Simulation summary

cubic calcium platinum silicide (CaPtSi) (#198) | DFT-r2SCAN | volume per atom: 21.3 Å^3/atom
cubic platinum beryllium silicide (PtBeSi) (#216) | DFT-r2SCAN | mass per unit volume: 8.99 g/cm3 | cohesive energy per atom: 5.23 eV per atom | DOS at the Fermi level: 0.37 per eV per atom
B2 RuAl (#221) | DFT-r2SCAN | volume per atom: 13.3 Å^3/atom; vs measured: volume 13.39 Å³/atom (diffraction)
cubic intermetallic LiAu5 (#216) | DFT-PBE | electronic DOS in a window of about ±0.2 eV centered on the Fermi energy: 0.202 states/eV per atom
monoclinic GeAsS (#12) | r²SCAN+D4 | calculated E_P at the smallest direct gap: 1.41 eV
Rb2KOsO4 (I4/mmm) | DFT-r2SCAN | maximum atomic magnetic moment μ_max: 0.33 μ_B | saturation magnetization: 0.00 T | energy advantage of parallel spin alignment over the best alternative arrangement: -1 meV per magnetic atom
cubic intermetallic GaIn2 (#225) | DFT-PBEsol (remark: doubtful) | ⟨v_F⟩: 11.27 10⁵ m/s
tetragonal palladium mercury selenide (Pd5HgSe) (#123) | DFT-PBEsol | E_form: -0.24 eV per atom